Crystal  Symmetry  Case  Theory  Remark  Result  measured
BiInO$_{2}$  P6$_{3}$/mmc  -  r²SCAN+rVV10  -  bulk modulus K 130 GPa  -
Pt$_{3}$C  P6$_{3}$22  -  DFT (PBEsol)  -  ΔE$_{f}$ 0.37 eV atom⁻¹  -
lutetium hafnate  C2/m  300 K  r2SCAN meta-GGA  -  50% quantile of the κ$_{L}$-weighted phonon frequency distribution 43 1/cm; 90% quantile of the κ$_{L}$-weighted phonon frequency distribution 210 1/cm  -
CdSn$_{3}$O$_{4}$  I4mm  -  MACE-MPA-0+D3(BJ) (machine-learned potential)  doubtful: the cell is unstable against strain in DFT  single-crystal elastic constant C11 124.7 GPa; single-crystal elastic constant C12 11.39 GPa; single-crystal elastic constant C13 18.24 GPa; single-crystal elastic constant C33 26.66 GPa; single-crystal elastic constant C44 -24.10 GPa  -
YZrBi  P4/nmm  -  DFT (PBEsol)  -  lowest Γ-point phonon frequency excluding acoustic modes (imaginary reported as negative) 66.85 1/cm  -
CaSnSe$_{3}$  R$\bar{3}$  600 K  r²SCAN+rVV10  -  phonon frequency below which 50% of the heat is carried for a grain size of 100 nm 41 1/cm; phonon frequency below which 90% of the heat is carried for a grain size of 100 nm 139 1/cm  -
Rb2AsBr5  I4mm  -  DFT (PBEsol)  without LO-TO splitting  maximum zone-center phonon frequency (no LO-TO splitting) 275 1/cm  -
Zr$_{2}$V$_{3}$Mo  R$\bar{3}$m  -  r2SCAN meta-GGA  -  ΔE$_{f}$ -0.04 eV atom⁻¹  -
TlHCl4  C2/c  -  r²SCAN+rVV10 shifted to the HSE06 gap  -  direct absorption onset at α = 1 μm⁻¹ 3.62 eV; theoretical absorption onset relative to the band gap 0.18 eV; direct absorption onset at α = 10 μm⁻¹ 3.90 eV; α$_{dir}$(589 nm) 0.00 per μm; limiting efficiency of a 0.5-micrometre-thick solar cell based on the direct absorption spectrum 0.8 %  -
Ruddlesden-Popper Sr$_{2}$MoO$_{4}$  -  -  DFT (PBEsol)  -  ΔE$_{f}$ -2.59 eV atom⁻¹  -
MgHg$_{4}$S$_{4}$Se  Imm2  -  AM05  -  atomic volume 25.9 Å³ per atom  -
Ga2AlTe3  C2/m  -  r²SCAN+rVV10  -  stiffness matrix element C$_{11}$ 30.0 GPa; stiffness matrix element C$_{12}$ 18.2 GPa; stiffness matrix element C$_{13}$ 11.5 GPa; stiffness matrix element C$_{22}$ 78.8 GPa; stiffness matrix element C$_{23}$ 8.6 GPa; stiffness matrix element C$_{33}$ 59.7 GPa  -
YV$_{2}$Ru$_{3}$  P4/mmm  at p = 12 GPa  r²SCAN-L  doubtful: the average over energy may be far from the value at the Fermi level itself, and can even change the other way  average DOS within approximately ±0.2 eV of the Fermi level 0.863 states/eV per atom  -
film of amorphous ScTaO$_{4}$ on SiGe  -  -  r²SCAN with hybrid band edges  a learned potential made the glass; this method failed its lab check  conduction band offset (barrier for electrons) 1.382 eV; valence band offset (barrier for holes) 3.479 eV  -
sodium nickel oxide  P2$_{1}$/c  -  HSE06 hybrid DFT  -  maximum spin magnetic moment on a single atom 0.894 μB  NaNiO2 (monoclinic Jahn-Teller distorted layered structure, C2/m): ordered moment 1 μB (powder, for Ni, neutron diffraction)
silicon-selenium glass (22 at.% Si and 78 at.% Se)  -  -  r²SCAN+rVV10  a learned potential made the glass; its conductivities tend to be high  k$_{min}$(300 K) in the Cahill-Pohl model 0.23 W/(m K); high-T Cahill-Watson-Pohl minimum thermal conductivity 0.24 W/(m K); compressional wave velocity 2.04 km s⁻¹; transverse speed of sound 1.10 km s⁻¹  -
CuZn(110)/rock salt-structured BaO(001) interface  -  -  r²SCAN+rVV10 with HSE06 band edges  -  Φ$_{Bn}$ 1.10 eV  -
Rb$_{2}$K$_{2}$ZnBi$_{2}$  R$\bar{3}$m  -  r²SCAN+rVV10  -  m$_{e}$* 0.22 m_0  -
NbPdAu  I4mm  -  r2SCAN meta-GGA  -  unscreened Drude plasma energy 6.00 eV; minimum unscreened ħω_p over polarizations 5.24 eV; lowest plasmon energy 11.34 eV; localized surface plasmon resonance quality factor −ε$_{1}$/ε$_{2}$ at 633 nm 0.62; solar absorptance at zero transmittance 32 %; T$_{vis}$ of a 10 nm film 27 %  -
In$_{2}$Ge$_{3}$N$_{4}$  C2/m  -  r2SCAN meta-GGA  -  magnetization M 0.00 μB/atom  -
Sr6CdSn(BO3)6  R-3  electrons  HSE06 with spin–orbit coupling  -  peak thermoelectric power factor per relaxation time at 300 K 3.1 ×10¹⁰ W/(m K² s); peak thermoelectric power factor per relaxation time at 600 K 8.3 ×10¹⁰ W/(m K² s); peak thermoelectric power factor per relaxation time at 900 K 15 ×10¹⁰ W/(m K² s)  -
Gd2TiO5  Pnma  at 300 K  r2SCAN meta-GGA  -  third-order force as a percentage of the second-order force for classical thermal displacements 15; 100 × τ$_{4ph}$⁻¹/τ$_{total}$⁻¹ for heat-carrying modes 8; percentage of κ$_{lat}$ carried by phonon coherences 27  -
Ti$_{4}$Nb$_{4}$Rh  I4/mmm  -  PET-MAD-S 1.6 (machine-learned potential)  doubtful: the cell is unstable against strain in DFT  VRH shear modulus G 36.24 GPa; VRH Young's modulus 99.73 GPa; single-crystal elastic constant C11 189.1 GPa; single-crystal elastic constant C12 107.7 GPa; single-crystal elastic constant C13 103.2 GPa; single-crystal elastic constant C33 198.5 GPa  -
InGaF$_{4}$  C2/c  electrons  r²SCAN with spin–orbit coupling  -  peak τ-scaled power factor σS²/τ at 300 K under the constraint abs(S) ≥ 100 μV K⁻¹ 3.0 ×10¹⁰ W/(m K² s); peak τ-scaled power factor σS²/τ at 600 K under the constraint abs(S) ≥ 100 μV K⁻¹ 10 ×10¹⁰ W/(m K² s)  -
β-Gd$_{2}$B$_{4}$O$_{9}$  -  155Gd Mössbauer spectrum  r2SCAN meta-GGA  -  ⟨δ⟩ relative to the SmPd$_{3}$ source 0.60 mm/s  -
ScHfAu$_{6}$  C2/m  -  r2SCAN meta-GGA  -  wavelength of the reflectance dip 470 nm; reflectance at the dip 40 %  -
Y$_{3}$Cu$_{2}$Ge$_{4}$  C2/m  -  r2SCAN meta-GGA  -  CIELAB lightness 75; a* value 0.00; b* coordinate in CIELAB colour space 5; CIELAB chroma 5  -
Rh$_{4}$Pt$_{4}$In  I4/mmm  -  r2SCAN meta-GGA  -  volume-normalized absorption cross section of a small nanosphere in water (400–700 nm) 12 μm²/μm³; volume-normalized absorption cross section of a small nanosphere in water (700–1350 nm) 2.6 μm²/μm³  -
calcium metatantalate  C2/m  -  r2SCAN meta-GGA  -  magnetization M 0.00 μB/atom  -
C$_{18}$H$_{18}$Cl$_{2}$F$_{4}$N$_{2}$Pd  P$\bar{1}$  -  r²SCAN+rVV10  -  size of the Cl NMR quadrupolar coupling C$_{Q}$ 36.2 MHz; highest Cl NQR frequency 18.2 MHz  -
C38-type manganese aluminum germanide  -  ε_[100] = +0.5%, uniaxial  HSE06 hybrid DFT  doubtful  ΔE vs. the undeformed cell 0.162 meV atom⁻¹; stress along the uniaxial loading direction (positive for tension) 0.534 GPa  -
LaH2Br  R-3m  at 1.5 GPa  HSE06+D3  -  lowest Γ-point phonon frequency excluding acoustic modes (imaginary reported as negative) 44.56 1/cm  -